Calculated properties

Q: What does DFT-PBEsol give for ScAlInGaO6 (space group #146)?
A: The ⟨ε∞⟩ is 4.415, the orientationally averaged refractive index in the long-wavelength limit is 2.101 and the optical anisotropy Δn (ne − no) is -0.030.

Task: estimate the HSE06+SOC result for L12 Pt3Pb (space group Pm-3m).
Answer: 300 K conductivity-to-relaxation-time ratio (undoped) 33 ×10¹⁸ per Ω m s, 600 K conductivity-to-relaxation-time ratio (undoped) 41 ×10¹⁸ per Ω m s and 900 K conductivity-to-relaxation-time ratio (undoped) 52 ×10¹⁸ per Ω m s

Q: What does r2SCAN+rVV10 give for a (101)-oriented Sr6Bi3O2 surface (space group #139) (top layer Sr, then O)?
A: The surface energy per unit area is 0.7 J m⁻².

Task: estimate the DFT-r2SCAN result for BaLaZnRuO6 (space group #1).
Answer: total magnetic moment per atom 0.0 μB/atom

Task: estimate the DFT (LDA) result for chalcopyrite CuGaTe2 (space group #122).
Answer: E_f -0.3 eV/atom
In experiments on it, the formation enthalpy is -168.2 kJ/mol.

Q: What does DFT-r2SCAN give for ScHfRhPd (space group #216)?
A: The E_f is -0.9 eV/atom.

Task: estimate the DFT-r2SCAN result for MgMn5Rh6 (space group #71).
Answer: maximum ρλ over the transport axes 41.6 ×10⁻¹⁶ Ω m²

Task: estimate the DFT-r2SCAN result for a (101)-oriented Y3Ni2Zn surface (space group #123) (d_slab = 9.7 Å).
Answer: calculated Eg 0.0 eV

Task: estimate the DFT-PBEsol result for A15 Mo3Si (space group #223).
Answer: E_f -0.4 eV/atom
Experiment gives it a formation enthalpy of -125.2 kJ/mol (single crystal, 298 K).

Task: estimate the DFT-HSE06 result for an Al dopant on a Ge site in Ba2GeO4 (space group #14).
Answer: ε(0/-) − Ev 1.31 eV and Ec − ε(0/-) 4.51 eV

Task: estimate the DFT-r2SCAN result for scheelite-type BaWO4 (space group #88) (T = 300 K).
Answer: lattice thermal conductivity (κl) along [100] 2.7 W/m·K, b-axis lattice thermal conductivity 2.7 W/m·K and c-axis lattice thermal conductivity 2.3 W/m·K
In experiments on BaWO4 (I41/a), the thermal conductivity is 2.324 W/(m K) (single crystal, in the basal plane, 323.15 K, laser flash diffusivity with measured specific heat and density) and the thermal conductivity is 2.256 W/(m K) (single crystal, along c, 323.15 K, laser flash diffusivity with measured specific heat and density).

Q: What does r2SCAN+U give for Ca3CoRhO6 (space group P-1)?
A: The percent change in lattice parameter a per 1% change in volume is 0.29, the Δb/b (%) per 1% ΔV/V is 0.35 and the percent change in lattice parameter c per 1% change in volume is 0.36.

Task: estimate the DFT-r2SCAN result for inverse perovskite La3InO.
Answer: density 6.92 g/cm³, decomposition energy (negative if stable) -64 meV per atom, cohesive energy of the solid 5.00 eV/atom and N(EF) 0.53 per eV per atom

Q: What does r2SCAN+rVV10 give for NaAcSe2 (space group #166)?
A: The avg. Bader vol. (Na) is 10.2 Å3, the avg. Bader vol. (Ac) is 25.7 Å3 and the avg. Bader vol. (Se) is 42.1 Å3.

Task: estimate the DFT-PBEsol result for Ca3AlO (space group #221).
Answer: E_f -1.3 eV/atom

Task: estimate the r2SCAN+rVV10 result for La4Bi2PSe (space group #10).
Answer: intensity reflection coefficient at 450 nm 36 %, intensity reflection coefficient at 550 nm 34 %, intensity reflection coefficient at 633 nm 31 % and intensity reflection coefficient at 650 nm 31 %

Task: estimate the r2SCAN+U result for Li3Co4O8 (space group #166).
Answer: ab-plane hole mass 4.7 m_0 and hole effective mass along [001] 4.5 m_0

Q: What does DFT-r2SCAN give for τ-boride Ni20Al3B6?
A: The wavelength of the reflectance dip is 440 nm and the R_min at the reflectivity dip is 43 %.

Q: What does DFT-r2SCAN give for Gd3BiO7 (space group #63)?
A: The total magnetic moment per atom is 0.0 μB/atom.

Q: What does DFT-r2SCAN give for Sr2RhAuAl4 (space group Amm2)?
A: The lightness (L*) is 73, the color coordinate a* is 11, the CIELAB yellow-blue coordinate b* is 5 and the CIELAB chroma is 12.

Q: What does DFT-HSE06 give for In3CrO6 (space group #206)?
A: The calculated lowest direct bandgap is 3.25 eV.

Q: What does DFT-HSE06 give for Pa6BCl15 (space group #229)?
A: The magnitude of the largest Pa magnetic moment within atomic spheres is 0.91 μB.

Q: What does r2SCAN with HSE06 band edges give for GaAs(110) with a Pt2Ge overlayer (remark: this method failed a lab check: a barrier's change between two contacts on one III–V crystal; this method failed a lab check: a barrier's change between two nitrides or other such compounds on Si or Ge)?
A: The Ec − EF at the interface is 0.692 eV and the EF − Ev at the interface is 0.533 eV.

Task: estimate the r2SCAN and r2SCAN+rVV10 result for Nd2(C3H2O6)3·6H2O (space group R32).
Answer: n (E ⊥ c) 1.550 and refractive index for light polarized along the c axis 1.518